First-principles data

| Crystal | Symmetry | System | experimental value | Functional | Remark | Result |
|---|---|---|---|---|---|---|
| Ra3In4O9 | R-3m | - | - | r²SCAN | - | me* 0.22 mₑ |
| La2GaN3 | C2/c | electrons | - | r2SCAN with spin–orbit coupling | - | peak thermoelectric power factor per relaxation time at 300 K for a thermopower magnitude of 100 μV/K or more 9.7 ×10¹⁰ W/(m K² s) |
| hexagonal YRhSb | P-62m | - | - | r²SCAN | - | density of electronic states at εF 0.54 per eV per atom |
| CuInTe2 | Pmn21 | - | - | r2SCAN+rVV10 | - | occupied Te 5s band center relative to the Fermi level -12.14 eV; Te 5p PDOS per atom integrated over occupied states 4.5; occupied Te 5p band center relative to the Fermi level -3.71 eV |
| rhombohedral Mg2AgAu4Al | R-3m | - | - | r²SCAN | - | avg. Im ε_inter for λ from 800 to 2500 nm 39 |
| trigonal BiGaTeO6 | P312 | free holes | - | r2SCAN with spin–orbit coupling | - | Seebeck coefficient at 300 K and a carrier concentration of 1e+18 cm⁻³ 494 μV/K; Seebeck coefficient at 300 K and a carrier concentration of 1e+19 cm⁻³ 298 μV/K; Seebeck coefficient at 300 K and a carrier concentration of 1e+20 cm⁻³ 126 μV/K; Seebeck coefficient at 300 K and a carrier concentration of 1e+21 cm⁻³ 45 μV/K |
| Sr8AuP5 | I-4 | - | - | r²SCAN | - | r²SCAN bandgap excluding SOC 1.28 eV |
| monoclinic Mg2Cd4TeSSe4 | C2/m | - | - | r²SCAN | - | cell length a 6.942 Å; cell length b 12.02 Å; unit cell dimension c 6.918 Å; calculated density 5.941 g/cm^3; average nearest-neighbor distance 2.747 Å; conventional unit cell angle β 109.4 deg |
| La6CuSe5 | C2/m | - | - | r2SCAN+rVV10 | - | reflectivity for light of wavelength 450 nm 22 %; reflectivity for light of wavelength 550 nm 14 %; reflectivity for light of wavelength 633 nm 44 %; reflectivity for light of wavelength 650 nm 47 % |
| orthorhombic Sc4AuSnO | Cmcm | - | - | r²SCAN | - | Sc 3d PDOS per atom integrated over occupied states 1.8; occupied Sc 3d band center relative to the Fermi level -2.03 eV; Au 5d PDOS per atom integrated over occupied states 9.5; occupied Au 5d band center relative to the Fermi level -4.97 eV; Sn 5s PDOS per atom integrated over occupied states 1.4; occupied Sn 5s band center relative to the Fermi level -7.86 eV |
| trigonal K3MnRe2O9 | P-3m1 | - | - | HSE06 | - | highest Mn on-site moment magnitude within atom-centered spheres 4.19 Bohr magnetons; highest Re on-site moment magnitude within atom-centered spheres 0.17 Bohr magnetons |
| monoclinic NH4CuPO4·H2O | P2_1/c | - | CuPH6NO5 (Pmn21): volume = 8.38 Å³/atom (diffraction) | r2SCAN+rVV10 | - | atomic volume 8.4 Å^3/atom |
| Nb9WO25 | C2 | (10-1) surface, ending in O over Nb, O (out of NbO), half a plane of O, Nb (out of NbO), O, O and O | - | r2SCAN+U | - | mean of the two principal surface stresses (tension positive) 2.1 N/m |
| orthorhombic FrSm2CuS4 | Cmcm | - | - | r2SCAN+rVV10 | 4f levels left out | E above hull 0.0 meV atom⁻¹; calculated density 5.85 g/cm^3; ΔHf (incl. SOC) -1.881 eV per atom |
| tetragonal ScNbSi | I4/mmm | - | - | r²SCAN | - | volume-normalised absorption cross-section of a small spherical particle in water over 400–700 nm 15 μm²/μm³; volume-normalised absorption cross-section of a small spherical particle in water over 700–1350 nm 6.0 μm²/μm³ |
| monoclinic WTlOBr4 | C2/m | - | - | r2SCAN+rVV10 | - | atomic volume 26.0 Å^3/atom |
| monoclinic Pb3SSeTe (100) surface | C2/m | 6.5 Å thick film | - | r2SCAN+rVV10 | doubtful: it includes the strain energy of another functional's geometry | surface energy 0.62 J/m^2 |
| triclinic Li4Mn5O10 | P-1 | - | - | r2SCAN+U | - | effective mass of holes at 28° to the bc-plane normal 2.1 mₑ; hole mass mh at 2 degrees from [1−11] 3.2 mₑ; mh* (18° from b) 23 mₑ |
| orthorhombic Ti6Ru5Ir | Immm | 99Ru nuclear gamma resonance (NGR) spectrum | - | r²SCAN | - | site-averaged isomer shift δIS (rel. to Ru metal) 0.01 mm/s |
| cubic Ti4P3 | I-43d | Se-for-P substitution (Se_P), substitution level 1/12 | - | GGA-PBEsol | - | substitution energy E_sub 0.80 eV |
| monoclinic Co3Ni7 (11-2) surface | C2/m | Co3Ni7 termination above Co3Ni7 | - | r²SCAN | - | sphere-integrated magnetic moment of the topmost cobalt atoms 2.05 Bohr magnetons; sphere-integrated magnetic moment of the topmost nickel atoms 0.83 Bohr magnetons |
| tetragonal CrGeNbO6 | P4_2nm | for T = 600 K | - | r2SCAN+U | - | 50% thermal conductivity accumulation frequency at 100 nm grain size 124 1/cm; 90% thermal conductivity accumulation frequency at 100 nm grain size 321 1/cm |
| cubic Ba2PuTcO6 | Fm-3m | - | - | r²SCAN | - | calculated band gap Eg 1.12 eV |
| cubic NbO(100)/hexagonal Tc(10-10) | - | - | - | r2SCAN+rVV10 | - | work of separation 4.51 J/m^2; minimum interfacial distance 2.43 Å; Φ(film) − Φ(substrate) -1.44 eV |
| TiMoC | R-3m | - | - | SevenNet-0 (machine-learned potential) | doubtful: the cell is unstable against strain in DFT | bulk elastic modulus 137 GPa |
| tetragonal LaFe9Ge4 | I4/mcm | - | - | r²SCAN | - | Ge 4s PDOS per atom integrated over occupied states 1.5; occupied Ge 4s band center relative to the Fermi level -9.36 eV; Ge 4p PDOS per atom integrated over occupied states 3.3; occupied Ge 4p band center relative to the Fermi level -3.77 eV |
| tetragonal TaVP2O10 | P4mm | - | - | HSE06 | - | calculated band gap Eg 2.96 eV |
| rhombohedral In3As2 | R-3m | lattice parameters set to Sc3As2 values | - | HSE06 | - | lowest zone-centre optic mode frequency (negative when imaginary) 55.26 1/cm |
| orthorhombic Th3In5 | Cmcm | - | - | r²SCAN | - | N(EF) including spin-orbit coupling 0.48 per eV per atom |
| HfTi2Si6 | C222 | - | - | PET-OMat-S (machine-learned potential) | - | lowest zone-centre optic mode frequency (negative when imaginary) 100.5 1/cm |
| Ba3InPu2O9 | P-3m1 | - | - | r²SCAN | - | μ0M 0.34 T; P(EF) 100 % |
| rhombohedral SrCo2(AsO4)2 | R-3 | for T = 300 K | - | r2SCAN+U | - | lattice thermal conductivity along the a axis 1.4 W/(m K); κL,b 1.4 W/(m K); c-axis phonon thermal conductivity kph 1.1 W/(m K) |